DFT results

1. Mg2PaOsO8 [Cmmm]: r2SCAN shifted to the HSE06 gap refractive index at long wavelengths 2.48, electronic permittivity 6.16, refractive index at 589 nm 2.79, birefringence at long wavelengths 0.487, birefringence at 589 nm 1.498, onset of direct absorption at 1 per μm 1.86 eV
2. tongbaite (chrome carbide), at 1.5 GPa: MACE-MPA-0 (machine-learned potential) volume 9 Å³ per atom; vs experiment: Cr3C2 (Pnma) at ambient pressure: volume 8.98 Å³/atom (diffraction)
3. BaSrCrO4 [P21/m]: r2SCAN+U hole mass (along b) 31 m_e, hole mass (at 6° from a) 36 m_e
4. cubic NiGaSn [#216]: PBEsol + spin-orbit coupling electron phonon coupling lambda 0.34, three lowest branches share of lambda 45 %, superconducting temperature 0.00 K, superconducting temperature anisotropic 0.00 K, Sommerfeld coefficient with phonon enhancement 3.1 mJ/(K² mol of formula units), states of both spins at Fermi level 0.33 per eV per atom